compound	space group	case	method	remark	result	lab value
As4Mg2SiSn	I-4	absolute temperature 300 K	r2SCAN+rVV10	-	lattice thermal conductivity within one 100 nm grain (a) 5.2 W/(m K); lattice thermal conductivity within one 100 nm grain (b) 5.2 W/(m K); lattice thermal conductivity within one 100 nm grain (c) 4.9 W/(m K)	-
Sr6Ga2RuO12	C2/m	-	r2SCAN	-	elastic constant (C46) 0.2 GPa	-
SbVW	I4/mmm	-	r2SCAN + SOC	-	orbital moments (spins along c, W) -0.011 μB; orbital moments (spins along a, V) -0.031 μB; orbital moments (spins along a, W) -0.005 μB	-
HfZrO4 (hafnium zirconate)	Pc	defect pair of W replacing Hf and Y replacing Zr, ordered alloy structure	HSE06	shallow levels aren't counted	highest stable charge 1 e	-
amorphous LaAlO3	-	C on O's site	HSE06	this method failed its lab check; a learned potential made the glass	standard deviation over sites of the transition level above valence band (+2/+1) 0.32 eV; standard deviation over sites of the transition level above valence band (+1/0) 0.47 eV; standard deviation over sites of the transition level above valence band (0/-1) 0.57 eV; standard deviation over sites of the transition level above valence band (-1/-2) 0.13 eV; standard deviation over sites of the transition level above valence band (+1/-1) 0.34 eV; standard deviation over sites of the transition level above valence band (0/-2) 0.32 eV	-
R-3m PtCoO2(01-12) on P63mc GaN(0001)A	-	-	r2SCAN+rVV10	this method failed a lab check: work of separation	work of separation 2.25 J/m²	-
CuGa2Sc3	P4/mmm	-	r2SCAN	-	reflectance (450 nm) 53 %; reflectance (550 nm) 54 %; reflectance (633 nm) 55 %; reflectance (650 nm) 55 %	-
Mg8IrAg2	C2/m	-	r2SCAN	-	electrons per atom (filled shells, Ir 5d) 8.8; band centre from the Fermi level (filled shells, Ir 5d) -2.28 eV; electrons per atom (filled shells, Ag 4d) 9.9; band centre from the Fermi level (filled shells, Ag 4d) -5.47 eV	-
CSi5	P2/m	O replacing C, 1 out of 4	r2SCAN	-	lattice constant a 6.270 Å; lattice constant b 3.709 Å; lattice constant c 8.907 Å; mean distance from the doped site to its nearest neighbour 1.476 Å; change in volume per atom 4.487 %	-
cubic Si(110) grown on rhombohedral KPrO2(10-14)	-	-	r2SCAN+rVV10	-	work of separation 0.96 J/m²; shortest distance across 1.62 Å; interface dipole 2.31 eV	-
Rh(111) on Ta-ended TaN(10−11) (tungsten carbide structure)	-	-	r2SCAN+rVV10	-	spacing 2.19 Å	-
Ga3AlSb2As2	Pm	-	PET-OMat-S (machine-learned potential)	-	shear modulus (Hill average) 32.52 GPa; Young's modulus (Hill average) 80.71 GPa; highest zone-centre vibration of the computed cell 316.7 cm⁻¹; energy of mixing from Ga3AlAs4 and Ga3AlSb4 in the Pm structure 17.67 meV/atom; Poisson's ratio (Hill average) 0.241; Vickers hardness (empirical estimate) 4.911 GPa	-
Ca2Nb2O7 (calcium pyroniobate)	C2/m	-	r2SCAN	-	gap slope with pressure 23.0 meV/GPa; calculated gap slope with log volume -2.00 eV; calculated least direct gap slope with log volume -1.50 eV; hydrostatic bulk modulus 87.1 GPa	-
vacancy-ordered double perovskite caesium hexachloroplumbate(IV)	-	lattice parameters set to Cs2GeCl6 values	evGW+BSE	-	binding energy of the lowest direct exciton 1.280 eV; energy of the lowest bright exciton 3.349 eV; refractive index at 589 nm with excitons 1.799	-
InNbO6Sr2	P2_1/c	absolute temperature 300 K	r2SCAN	-	lattice thermal conductivity (a) 3.6 W/(m K); lattice thermal conductivity (b) 3.5 W/(m K); lattice thermal conductivity (c) 3.6 W/(m K)	-
Al7Au2Sc3	R-3m	-	r2SCAN	-	states at Fermi level with spin-orbit coupling 0.39 per eV per atom	-
Mo2NiRu	P4/mmm	-	BLYP	-	energy of formation -0.03 eV per atom	-
NbS2Se2Sn	P-6m2	-	rVV10	-	energy of formation -0.53 eV per atom	-
C14H16N6O2	Cc	-	r2SCAN+rVV10	-	electrons per atom (filled shells, N 2p) 3.3; band centre from the valence band top (filled shells, N 2p) -4.58 eV	-
GaIrLiTa	F-43m	-	RPA@r2SCAN	-	energy of formation -0.62 eV per atom	-
Cu2ZnSiTeSe3	Cm	-	r2SCAN	-	isochoric specific heat at 298 K 0.319 J/(g K)	-
InMg2Pt2	Immm	-	r2SCAN	-	reflectance (450 nm) 40 %; reflectance (550 nm) 46 %; reflectance (633 nm) 54 %; reflectance (650 nm) 57 %	-
HfPd5Zn	P4/mmm	-	HSE06	-	density of states within about 0.2 eV of the Fermi level 0.282 states/eV per atom; shear modulus (Hill average) 55.67 GPa; Young's modulus (Hill average) 148.2 GPa; elastic constant C11 219.4 GPa; elastic constant C12 100.9 GPa; elastic constant C13 126.8 GPa	-
Dy2Zn(SO4)2(TeO3)2	P-1	at 300 K	r2SCAN	-	cubic forces at classical thermal displacements percent of harmonic 14	-
BaPa2S6	P-31m	-	r2SCAN+rVV10 shifted to the HSE06 gap	-	onset of direct absorption at 1 per μm 2.97 eV; calculated onset above band gap 0.07 eV; onset of direct absorption at 10 per μm 3.17 eV; direct absorption at 589 nm 0.00 per μm; efficiency of an ideal solar cell 0.5 μm thick by direct absorption 4.9 %	-
anatase TiO2	I41/amd	-2% biaxial strain in the (100) plane	r2SCAN	-	lowest optical phonon at the zone centre (negative if imaginary) 132.5 cm⁻¹; mean lattice thermal conductivity at 300 K 12.53 W/(m K); lattice thermal conductivity across the c axis at 300 K 15.29 W/(m K); lattice thermal conductivity along the c axis at 300 K 7.012 W/(m K); mean lattice thermal conductivity at 300 K with a single isotope of each element 12.58 W/(m K)	TiO2 (I41/amd): thermal conductivity = 13.9 W/(m K) (film, 345 nm, in the basal plane, 295 K, beam-offset time-domain thermoreflectance), thermal conductivity = 4.3 W/(m K) (film, 345 nm, along c, 295 K, time-domain thermoreflectance); TiO2 (anatase, I41/amd): thermal conductivity = 5.7 W/(m K) (300 nm polycrystalline sputtered film, through-thickness, electrical conductivity below 3 S/m, pulsed light heating thermoreflectance)
P2Pd3Sr	C2/m	(31-2) surface plane	r2SCAN	-	surface energy 0.94 J/m²	-
Fe3Ta2V	R-3m	all spins aligned parallel	PBEsol	-	density of states within about 0.2 eV of the Fermi level 1.298 states/eV per atom; spin polarisation near the Fermi level -12.50 %; largest spin moment on one atom 0.759 μB	-
Ir2Ni	Immm	-	PBEsol + SOC	-	phonon energy below which half of the resistivity at 77 K lies 18 meV	-
FeGe2Pt	Pmc2_1	double counting: fixed, bands: pbesol, kelvin: 600	PBEsol+DMFT at 600 K with a fixed double counting, paramagnetic	-	paramagnet's gap by DMFT 0.0 eV; mass enhancement by DMFT 2.30; electronic heat capacity coefficient γ by DMFT, per formula unit 22.2 mJ/(mol K²); paramagnet's largest lasting local moment along one axis by DMFT 1.00 μB; largest instantaneous local moment along one axis by DMFT 1.93 μB	-
hexagonal zinc telluride	P6_3mc	-	PBEsol	-	elastic Debye temperature 222.8 K	ZnTe (F-43m): Debye temperature = 223 K
Cs3AuSi4	Pmmn	at 300 K	r2SCAN	-	median free path (heat carriers) 11 nm; median speed (heat carriers) 1.3 km/s; median lifetime (heat carriers) 7.6 ps	-